Simulation summary

| Compound | Symmetry | Functional | Energy of Mn²⁺'s emission [eV] |
|---|---|---|---|
| trigonal Mg3O2(OH)2 | P-3m1, No. 164 | a hybrid's calculation of manganese's light (HSE06 ΔSCF on r²SCAN+U's structure, scaled to measurement) | 1.707 |
| CaGe(BO3)2 | R-3 | a hybrid's calculation of manganese's light (HSE06 ΔSCF on r²SCAN+U's structure, scaled to measurement) | 2.368 |